At the r2SCAN meta-GGA level, Na2CoAuH6 [P-3m1] shows a distance to the convex hull of 51 meV/atom, a cohesive energy Ec of 2.59 eV atom⁻¹, a calculated density of 4.66 g/cm3 and an E_form (SOC) of -0.159 eV atom⁻¹.

At the r2SCAN + spin-orbit coupling level, positive charge carriers (holes) in InNbO3 [R-3, #148] (remark: The undoped crystal's own electrons and holes change the coefficient by 10 μV/K or more up to 10¹⁸ per cm³ at 900 K, and the second set's often at heavier doping and lower temperature too. Those values hang on the gap, and on giving electrons and holes the same relaxation time. r2SCAN usually makes a gap too narrow. HSE06 gives these bands a gap of 1.53 eV) shows a maximum PF/τ at 300 K of 3.1 ×10¹⁰ W/(m K² s), a maximum PF/τ at 600 K of 8.5 ×10¹⁰ W/(m K² s) and a maximum PF/τ at 900 K of 15 ×10¹⁰ W/(m K² s).

At the r2SCAN meta-GGA level, ScAu4Al3 [R-3m] shows an unscreened plasma energy of the conduction electrons of 5.80 eV, a lowest principal unscreened plasma frequency of 5.64 eV, a lowest volume plasmon energy Ep of 12.65 eV, a Q_LSP (−ε′/ε″) at 633 nm of 0.41, a solar absorptance of an opaque sample of 31 % and a light transmittance τv of a 10 nm layer of 22 %.

At the rVV10 level, NiC2N2SeS [Cm, #8] (uniaxial strain ∥ [010]: +3%, transverse dimensions constant) shows a lowest optical-branch frequency at the BZ center (negative for an imaginary mode) of 99.44 cm⁻¹.

According to r2SCAN meta-GGA, Sc2V4Ga3N3 [C2/c, #15] has a n(Ga 4p) per atom summed over filled states of 2.5, an EF-referenced center of mass of the occupied Ga 4p partial DOS of -3.37 eV, a n(N 2p) per atom summed over filled states of 4.1 and an EF-referenced center of mass of the occupied N 2p partial DOS of -5.53 eV.

According to r2SCAN meta-GGA, SrRhSn3 [I4mm] has a bulk elastic modulus of 70 GPa.

At the DFT (PBEsol) level, PtNiCu2 [P4/mmm, #123] (remark: without LO-TO splitting) shows a highest optical phonon frequency at Γ of 253 cm⁻¹.

At the DFT (PBEsol) level, Fe2ZrSn2 [I4/mmm, #139] (remark: doubtful) shows an electronic DOS in a window of about ±0.2 eV centered on the Fermi energy of 0.787 states/eV per atom.

According to r2SCAN+rVV10, Cu3TaSe4(110) on a Mg2GeO4(110) substrate has a closest atomic contact across the interface of 2.01 angstrom.

At the r2SCAN meta-GGA level, La3ZnZrSe7 [P63, #173] shows a shear modulus of elasticity of 23 GPa and a Young's modulus of 58 GPa.

According to r2SCAN meta-GGA, RbNi2Se3 [R-3m, #166] has an effective hole mass parallel to the ab plane of 1.7 mₑ and a hole effective mass along the c axis of 4.2 mₑ.

According to HSE06 hybrid DFT, Rb2VCl3F [Immm, #71] (+2.4% [001] uniaxial strain) (remark: not the ground state) has a theoretical VBM–CBM gap of 3.22 eV.

At the GW (G0W0 from r2SCAN) level, Ca5(BO3)3F [Cm] shows a theoretical VBM–CBM gap of 7.32 eV.

According to B3LYP, GaAl3N4 [P-43m] (+0.75% biaxial strain in the (111) plane) has a theoretical minimum vertical band gap of 5.203 eV. Experimentally, Al0.75Ga0.25N (alloy, wurtzite, P63mc) has a band gap of 5.25 eV (film, 300 K, deep-UV photoluminescence).

At the r2SCAN with HSE06 band edges level, a substitutional fluorine impurity at the oxygen site in clinopyroxene CaMgGe2O6 (Wyckoff position 8f (0.14, 0.26, 0.66), at the chemical potential limit most favorable to the defect) shows a formation energy (charge +1, Fermi level at VBM) of -2.31 eV, a formation energy (charge 0, Fermi level at VBM) of 1.96 eV and a formation energy (charge -1, Fermi level at VBM) of 5.83 eV.

At the r2SCAN meta-GGA level, Cr4Al13Si4 [F-43m, #216] (remark: metallic, and in good metals electrons carry most of the heat) shows a ratio of bulk modulus to shear modulus of 1.50, a compressional wave velocity of 8.08 km/s, a shear wave velocity of 4.80 km/s, a vm of 5.31 km/s, a Debye characteristic temperature of 639 K and a κL,min of 1.6 W m-1 K-1.